First-principles data

* SrCuGa3 (space group I4mm, No. 107): hybrid DFT (HSE06) atomic volume 20 Å3/atom
* CrF5 (space group C2/c, No. 15): r2SCAN+U+rVV10 atomic volume 12 Å3/atom
* 3R-WSe2: optB88-vdW atomic volume 21 Å3/atom; vs observed: WSe2 (P63/mmc): volume = 20.26 Å³/atom (diffraction)
* BaLaPd2P2 (space group C2/m): DFT (PBEsol) atomic volume 22 Å3/atom